Computed values

| Formula | Space group | System | Method | Remark | Result | experiment |
|---|---|---|---|---|---|---|
| tetragonal SiS2 | I-42d | -0.8% biaxial strain in the (110) plane | DFT (r2SCAN) | - | a 5.542 Å; lattice parameter c 8.625 Å; calculated density 2.312 g cm⁻³; average nearest-neighbor distance ⟨d_NN⟩ 2.133 Å; min. S–1NN distance 2.133 Å; maximum first-shell bond length around sulfur 2.135 Å | unstrained SiS2 (I-42d): a = 5.42, c = 8.718 Å (diffraction); unstrained SiS2 (orthorhombic, Ibam): density 2.04 g/cm³ |
| LaYAu4 | C2/m | - | DFT (r2SCAN) | - | perceptual lightness L* 73; color coordinate a* 4; CIELAB b* 2; C* 4 | - |
| Ti₂Mo | I4/mmm, No. 139 | - | TM | - | DOS within ~0.2 eV of E_F 1.617 states/eV per atom; average band velocity magnitude at E_F 2.609 10⁵ m/s | - |
| Mn₂FeCo₄Ni₅ | Pmm2, No. 25 | +1.5% equibiaxial strain in (001) | MACE-MPA-0 (machine-learned potential) | - | strain energy 3.336 meV per atom; mean in-plane normal stress in the tension-positive convention 3.008 GPa | - |
| cadmium orthogermanate (Cd₂GeO₄) | Pnma, No. 62 | - | G0W0 from r²SCAN | - | theoretical electronic energy gap E_g in the G0W0 approximation 3.62 eV | band gap 3.15 eV (powder, photoelectrolysis spectra) |
| C6H5O7PSSn2 | P-1 | - | r²SCAN+rVV10 | - | K_0 24 GPa | - |
| BaMg₂Zn₂ | I4/mmm, No. 139 | - | DFT (r2SCAN) | - | bare plasma frequency ω_pl 5.40 eV; √⟨v_F²⟩ 6.56 ×10⁵ m/s; ρλ 12.0 ×10⁻¹⁶ Ω m²; minimum plasma frequency 5.11 eV; maximum Drude plasma frequency 5.54 eV; product of bulk resistivity and mean free path (ρ_0λ) along the optimal axis 10.8 ×10⁻¹⁶ Ω m² | - |
| KPbRhO₄ | Imma, No. 74 | - | DFT (r2SCAN) | - | r2SCAN E_g w/o SOC 0.75 eV | - |
| Cd₄ZnO₅ | R3m, No. 160 | P = 8 GPa | MACE-MPA-0 (machine-learned potential) | - | volume 15 A^3/atom | - |
| Bi₂₅VO₄₀ | C2, No. 5 | O vacancy (Vac(O)), Wyck. 4c, x/a = 0.14, y/b = 0.89, z/c = 0.99 | hybrid DFT (HSE06) | further charges may be stable | (+2/0) charge transition level above the VBM 2.66 eV; (+2/0) charge transition level below the CBM 0.30 eV | - |
| Ba₂Sb₂Te₃ | R3̄m, No. 166 | - | HSE06 with spin-orbit coupling | - | minimum direct gap minus fundamental gap from HSE06 with spin-orbit coupling 0.00 eV; spin–orbit lowering of the HSE06 gap E_g -0.55 eV; HSE06 band gap without SOC 0.00 eV | - |
| C₁₄H₁₁KO₄ | C2/c, No. 15 | - | r²SCAN+rVV10 | - | electric field gradient V_zz at K 1.15 ×10²¹ V/m²; asymmetry parameter of the electric field gradient at K 0.41; unsigned quadrupole coupling constant (QCC) of K 1.67 MHz; maximum potassium nuclear quadrupole resonance (NQR) frequency 0.858 MHz | - |
| manganese(II) tungstate (MnWO₄) | P2₁/c, No. 14 | - | r²SCAN+U | - | modulus of elasticity in shear 83.2 GPa; Young's modulus 213 GPa; Poisson coefficient 0.28; calculated density 7.19 g cm⁻³; inverse volume compressibility 156 GPa; universal anisotropy factor A_U 1.7 | MnWO4 (P2/c): bulk modulus 131 GPa (single crystal, high-pressure single-crystal diffraction of Macavei and Schulz); MnWO4 (huebnerite, P2/c): density 7 g/cm³ |
| Ba₂TiS₄ | Pnma, No. 62 | S vacancy (V(S)), Wyckoff 8d, x = 0.17, y = 0.51, z = 0.65 | r²SCAN+rVV10 with HSE06 band edges | further charges may be stable; From another starting structure this defect rearranged the whole cell, so a lower form exists, its energies are upper limits, and its levels may be wrong | emission FWHM at 300 K for electron capture in charge state +2 0.41 eV | - |
| Mg₃Ta₂O₈ | Cmce, No. 64 | - | DFT (r2SCAN) | - | theoretical band-gap energy 5.4 eV | - |
| CaCu6Si2 | P4/mmm | - | DFT (r2SCAN) | - | K_0 118 GPa | - |
| Y₁₂SnSi₄S₂₈ | P1, No. 1 | - | DFT (r2SCAN) | - | modulus of elasticity in shear 33.3 GPa; Young's modulus 85.9 GPa; Poisson coefficient 0.29; calculated density 3.79 g cm⁻³; inverse volume compressibility 68.4 GPa; universal anisotropy factor A_U 0.49 | - |
| La₃RhIrPtSn₃ | P6̄, No. 174 | - | DFT (r2SCAN) | - | ⟨V_Bader⟩(La) 21.2 Å³; ⟨V_Bader⟩(Rh) 21.6 Å³; ⟨V_Bader⟩(Ir) 27.0 Å³; ⟨V_Bader⟩(Pt) 27.5 Å³; ⟨V_Bader⟩(Sn) 23.5 Å³ | - |
| CaCd₂As₂(101̄1) on SrMg₂As₂(101̄1), lattice match 2 | - | - | r²SCAN+rVV10 | - | work per unit area to separate the interface into two free surfaces 1.30 J m⁻²; closest atomic contact across the interface 2.64 Å; interfacial dipole shift 0.831 eV | - |
| Cd₂Hg₂Se₂STe | Pm, No. 6 | - | DFT-PBEsol | - | polycrystalline shear modulus in the Voigt-Reuss-Hill approximation 13.92 GPa; VRH Young's modulus 38.18 GPa; maximum zone-centre vibrational frequency of the computational cell 245.7 1/cm; mixing enthalpy with respect to Pm Cd₂Hg₂Se₃Te and Pm Cd₂Hg₂S₃Te 1.945 meV per atom; Voigt-Reuss-Hill Poisson ratio ν_VRH 0.372; aggregate compressional wave velocity V_P 3.175 km/s | - |
| BaLaInS4 | P21/m | - | r²SCAN+rVV10 | has imaginary modes; without LO-TO splitting | top zone-centre optical mode 365 1/cm | - |
| Mo₂IrSi₃ | P4/mmm, No. 123 | +1% equibiaxial strain in (110) | HSE03 | - | volume 14 A^3/atom | - |
| PdTaNbS₄Se₂ | Cm, No. 8 | - | HSE06+D3(BJ) | - | volume 19 A^3/atom | - |
| hafnium disulfide (0001) covered by Ba₂BiSbO₆(0001) | - | - | r²SCAN+rVV10 with HSE06 band edges | - | valence band step from HfS₂ to Ba₂BiSbO₆ 1.53 eV; conduction band step from HfS₂ to Ba₂BiSbO₆ 2.39 eV | - |